Computed values

Calculations on AlPtMg (P-62m, #189) with r2SCAN yield a compression modulus of 120 GPa.
With r2SCAN, we obtain for Mn2CoInN (P4/mmm) a compression modulus of 125 GPa.
With r2SCAN, we obtain for MoBO3 (R-3c, #167) a compression modulus of 197 GPa.
Calculations on AlIn2Pt2PdHf3 (Amm2, #38) with r2SCAN yield a compression modulus of 153 GPa.
Calculations on WAlO4 (Cmmm, #65) with r²SCAN+U yield a compression modulus of 249 GPa.
Calculations on InZnRh4Sc2 (R-3m, #166) with PET-OMat-S (machine-learned potential) yield a compression modulus of 145 GPa.
With r²SCAN+U, we obtain for delafossite CuInO2 (R-3m) a compression modulus of 139 GPa.
Calculations on Ti2V2C3 (C2/m) with r2SCAN yield a compression modulus of 214 GPa.
With r²SCAN+U+rVV10, we obtain for caesium tetrachloroferrate(III) (CsFeCl4) (Pnma, #62) a compression modulus of 13 GPa.
With r²SCAN+rVV10, we obtain for TlLiCl4 (C2/m, #12) a compression modulus of 19 GPa.
Calculations on Zr3RhS6 (R-3, #148) with r2SCAN yield a compression modulus of 74 GPa.
Calculations on m-zirconium(IV) oxide with r2SCAN yield a compression modulus of 189 GPa. Experiment gives it a bulk modulus of 210 GPa (ZrO2 type, 7-coordinated).
Calculations on CaZr4Pd5 (P4/mmm) with r2SCAN yield a compression modulus of 107 GPa.
With PBE+D3, we obtain for AuAgTe4 (P2/c, #13) a compression modulus of 40 GPa. As measured, it has a bulk modulus of 41.1 GPa (low-pressure monoclinic P2/c, single crystal, 300 K, high-pressure XRD).
With r2SCAN, we obtain for Ba3ScIn4 (P4/mmm) a compression modulus of 32 GPa.
Calculations on PbSnSrTe3 (Imm2, #44) with PBEsol yield a compression modulus of 42 GPa.
Calculations on NiZn3 (P63/mmc) with r2SCAN yield a compression modulus of 134 GPa.
Calculations on PtSi4P4 (P1) with r2SCAN yield a compression modulus of 107 GPa.
With optB88-vdW, we obtain for InSrCsBr6 (P312, #149) (remark: doubtful: it relaxed to a cell whose proportions differ from the given one's by over 8%) a compression modulus of 11 GPa.
With r2SCAN, we obtain for Dy3S2Cl5 (Pnma, #62) a compression modulus of 55 GPa.
Calculations on Zr2N2Te (Immm, #71) with r2SCAN yield a compression modulus of 117 GPa.
With r²SCAN+U, we obtain for triclinic cupric tungstate a compression modulus of 125 GPa. In experiments on it, the bulk modulus is 139 GPa.
Calculations on Ru2Cs3Cl9 (P63/mmc, #194) with r²SCAN+rVV10 yield a compression modulus of 17 GPa.
Calculations on Ru4Ac8O19 (P-4, #81) with PBEsol yield a compression modulus of 112 GPa.
With MACE-MPA-0 (machine-learned potential), we obtain for Sn8Ni3CoPd2 (P1, #1) a compression modulus of 96 GPa.
With r2SCAN, we obtain for Ga2Ag4La3 (C2/m, #12) a compression modulus of 60 GPa.
Calculations on Ag2Ru5 (I4/mmm) with r2SCAN yield a compression modulus of 213 GPa.
Calculations on Al3V4Ti2C3 (C2/c, #15) with r2SCAN yield a compression modulus of 175 GPa.
With r2SCAN, we obtain for Nb10Ge6N (P-31m, #162) a compression modulus of 198 GPa.
Calculations on Al4Nb2Y (I4/mmm, #139) with r2SCAN yield a compression modulus of 120 GPa.
Calculations on AgRh7 (Fm-3m, #225) with r2SCAN yield a compression modulus of 251 GPa.
Calculations on Ir2CoNb (Amm2, #38) with r2SCAN yield a compression modulus of 280 GPa.